Simulation summary

Q: What does r2SCAN give for Zr2HfN (space group P63/mmc) (on the lattice of Zr2TiN)?
A: The calculated VBM–CBM gap is 0.0 eV.

Task: estimate the HSE06 result for K2ScIO6 (space group R-3m, No. 166).
Answer: calculated VBM–CBM gap 3.9 eV

Task: estimate the r2SCAN+rVV10 result for YC3N5 (space group P-1, No. 2).
Answer: calculated VBM–CBM gap 2.0 eV

Q: What does HSE06 give for KTlBiF6 (space group P31c)?
A: The calculated VBM–CBM gap is 4.0 eV.

Q: What does r2SCAN+rVV10 give for Y3SbTe2 (space group Immm, No. 71)?
A: The calculated VBM–CBM gap is 0.0 eV.

Q: What does HSE06 give for Eu2BN2I (space group P2_1/m, No. 11)?
A: The calculated VBM–CBM gap is 1.9 eV.

Q: What does mBEEF give for Nb3Au2 (space group I4/mmm)?
A: The calculated VBM–CBM gap is 0.0 eV.

Task: estimate the r2SCAN result for the Ca-Au-Zn compound Ca4AuZn2 (space group I4/mmm, No. 139).
Answer: calculated VBM–CBM gap 0.0 eV

Q: What does HSE06 give for the Ru-Nb-Al compound Ru2NbAl (space group Fm-3m, No. 225)?
A: The calculated VBM–CBM gap is 0.2 eV.

Task: estimate the evGW0@r2SCAN result for RhBr3 (space group C2/m).
Answer: calculated VBM–CBM gap 2.7 eV

Task: estimate the DD-RSH-CAM+SOC result for CaLaAsTe (space group R3m).
Answer: calculated VBM–CBM gap 1.1 eV

Q: What does PBEsol+DMFT give for the Ir-Rh compound Ir4Rh (space group I4/m, No. 87)?
A: The calculated VBM–CBM gap is 0.0 eV.

Q: What does HSE06+D3 give for HgAlSCl (space group P3m1, No. 156)?
A: The calculated VBM–CBM gap is 2.0 eV.

Q: What does HSE06 give for half-Heusler TiRhBi?
A: The calculated VBM–CBM gap is 1.3 eV.

Task: estimate the HSE06 result for strontium zinc oxide (SrZn2O3) (space group Immm, No. 71).
Answer: calculated VBM–CBM gap 2.9 eV

Q: What does r2SCAN+U give for CaCo5O10 (space group P1)?
A: The calculated VBM–CBM gap is 0.6 eV.

Task: estimate the r2SCAN result for Ni12CuGe3 (space group P4/mmm).
Answer: calculated VBM–CBM gap 0.0 eV

Q: What does HSE03 give for the Sc-Ru-Co compound Sc4RuCo (space group I422, No. 97)?
A: The calculated VBM–CBM gap is 0.0 eV.

Q: What does HSE03 give for the La-Ag-Cu compound La2AgCu3 (space group Pmm2, No. 25)?
A: The calculated VBM–CBM gap is 0.0 eV.

Q: What does MS1 give for the (110) surface of Hf2Pt2GaBi (space group I-42d) (8.9 Å film)?
A: The calculated VBM–CBM gap is 0.0 eV.

Task: estimate the DSH result for magnesium tin nitride (MgSnN2) (space group I-42d, No. 122) (+1% uniaxial strain along [100]).
Answer: calculated VBM–CBM gap 2.4 eV
As measured, unstrained MgSnN2 (alloy, Fm-3m) has a band gap of 2.3 eV.

Task: estimate the HSE06 result for YAuSnSe3 (space group Pnma).
Answer: calculated VBM–CBM gap 0.5 eV

Task: estimate the HSE06+D3 result for C6H6In2F2O4 (space group P-1, No. 2) (at 2 GPa).
Answer: calculated VBM–CBM gap 4.3 eV

Task: estimate the HSE06 result for sodium tin oxide (Na4SnO4) (space group P-1, No. 2).
Answer: calculated VBM–CBM gap 3.8 eV

Task: estimate the r2SCAN result for Ba2PtGe (space group P21/m).
Answer: calculated VBM–CBM gap 0.0 eV

Q: What does HSEsol give for the Zr-Nb-Bi compound Zr3NbBi (space group C2/m, No. 12)?
A: The calculated VBM–CBM gap is 0.0 eV.

Task: estimate the r2SCAN result for Y2Tc2C3 (space group C2/m).
Answer: calculated VBM–CBM gap 0.0 eV

Q: What does WC give for AlIn2GaP3Sb (space group Pm, No. 6) (+1.6% biaxial strain in the (001) plane, other dimensions held)?
A: The calculated VBM–CBM gap is 0.3 eV.

Task: estimate the r2SCAN+rVV10 result for BPF6 (space group P1, No. 1).
Answer: calculated VBM–CBM gap 3.4 eV

Task: estimate the r2SCAN result for the La-Y-Mg compound La5YMg2 (space group I4/mmm, No. 139).
Answer: calculated VBM–CBM gap 0.0 eV

Task: estimate the HSE06 result for Ba3SrNb2O9 (space group P63/m).
Answer: calculated VBM–CBM gap 5.3 eV

Task: estimate the r2SCAN+rVV10 result for TeSeO4 (space group Pmc2_1, No. 26).
Answer: calculated VBM–CBM gap 3.6 eV